PBEsol gives tetragonal Nb-Cu-Al compound NbCu2Al [P4/mmm] a volume per atom of 13.6 Å3/atom.

PBEsol gives tetragonal Nb-Mn-Cu compound Nb5Mn4Cu [P4/mmm] a volume per atom of 14.0 Å3/atom.

r2SCAN+D4 predicts that rhombohedral CdAl4P4Te [R3m] has a volume per atom of 22.6 Å3/atom.

r2SCAN+rVV10 predicts that monoclinic C11H11N3O3 [P2_1] has a volume per atom of 9.0 Å3/atom.

r²SCAN predicts that cubic copper magnesium oxide Cu6MgO8 [Fm-3m] has a volume per atom of 12.2 Å3/atom.

r²SCAN predicts that orthorhombic Mg-Zr-Zn compound Mg2ZrZn4 [Immm] has a volume per atom of 17.4 Å3/atom.

MACE-MPA-0 (machine-learned potential) predicts that monoclinic calcium zinc oxide Ca3ZnO4 [Pm] has a volume per atom of 15.7 Å3/atom.

r2SCAN+rVV10 predicts that orthorhombic ordered Rb0.5Li0.5Br [Cmcm] has a volume per atom of 30.6 Å3/atom. As measured, it has a volume of 31.56 Å³/atom (diffraction).

r2SCAN+SOC predicts that monoclinic BeZnTeS [Pm] has a volume per atom of 21.0 Å3/atom.

r2SCAN+U predicts that orthorhombic rubidium zinc vanadium fluoride RbZnVF6 [Imma] has a volume per atom of 15.4 Å3/atom.

r²SCAN predicts that tetragonal Pd-Pt-Sn compound Pd2PtSn [P4/mmm] (under biaxial strain of -1.5% in the (001) plane) has a volume per atom of 15.9 Å3/atom.

r²SCAN gives Ca2Cu2Sn [C2/c] a volume per atom of 21.9 Å3/atom.

PET-OMat-S (machine-learned potential) gives tetragonal Mg-Fe-Pd compound MgFePd6 [P4/mmm] (under biaxial strain of +2% in the (001) plane) a volume per atom of 15.3 Å3/atom.

r2SCAN+rVV10 gives YRhGaSb3 [P3m1] a volume per atom of 24.4 Å3/atom.

MACE-MPA-0 (machine-learned potential) predicts that rhombohedral Hf-Zr-Co compound HfZr2Co9 [R-3m] has a volume per atom of 13.3 Å3/atom.

r²SCAN predicts that Sn4FeAl2O [P-3m1] has a volume per atom of 19.3 Å3/atom.

SCAN+rVV10 gives Ba3Ag2Sb4 [C2/m] a volume per atom of 32.7 Å3/atom.

r²SCAN gives hexagonal Ca-Y-Pd-Al compound CaYPd4Al2 [P-6m2] a volume per atom of 19.1 Å3/atom.

r²SCAN predicts that monoclinic Sc6AuP2Se3 [C2/m] has a volume per atom of 20.1 Å3/atom.

HSEsol predicts that cubic niobium osmium antimonide NbOsSb [F-43m] has a volume per atom of 19.2 Å3/atom.

r2SCAN+rVV10 gives Cs5GeAs3 [Pnma] a volume per atom of 38.4 Å3/atom. In the lab, it shows a volume of 39.18 Å³/atom (diffraction).

r²SCAN gives rhombohedral Sc-Mg-Hf compound Sc2MgHf [R3m] a volume per atom of 23.8 Å3/atom.

r²SCAN predicts that tetragonal Mo-Ru compound MoRu8 [I4/mmm] has a volume per atom of 13.8 Å3/atom.

PET-MAD-S 1.6 (machine-learned potential) predicts that TlLaSTe [R3m] has a volume per atom of 33.9 Å3/atom.